First-principles data

Within HSE, AgCu2SbS4 in I-42m is found to have a computed band gap of 0.72 eV.

Within HSE, RuPdGe2 in P4/mmm is found to have a computed band gap of 0.00 eV.

Within r²SCAN, Hf5MoRu4 in P4/mmm is found to have a computed band gap of 0.00 eV.

Within WC, AgCu2O4 in Imma ((010) in-plane biaxial strain of -1.5%) is found to have a computed band gap of 0.00 eV.

Within HSE06 with spin-orbit coupling, BiTeI in F-43m is found to have a computed band gap of 1.16 eV. In the lab, BiTeI (P3m1) shows an optical gap of 0.39 eV (295 K, absorption).

Within HSE, Lu4Te3S2O2 in C2 is found to have a computed band gap of 1.68 eV.

Within GGA-PBEsol, HfRh2P2 in P-3m1 is found to have a computed band gap of 0.00 eV.

Ba5Nb4O15 in P-3m1 (structure from r2SCAN relaxation) was studied in DD-RSH-CAM with spin-orbit coupling, where its computed band gap equals 5.14 eV. When it is measured, the band gap is 3.59 eV (powder, UV-vis diffuse reflectance).

Within HISS, Cu2SnSiO6 in Pmm2 (under +2.25% shear between [100] and [010]) (remark: not the ground state) is found to have a computed band gap of 3.76 eV.

Within HSE, CsZnBr3 in C2/m is found to have a computed band gap of 4.97 eV.

Sr3SnS4 in Pmmm was studied in HSE, where its computed band gap equals 1.97 eV.

Within HSE, Eu3GaP3 in Cmce is found to have a computed band gap of 0.00 eV.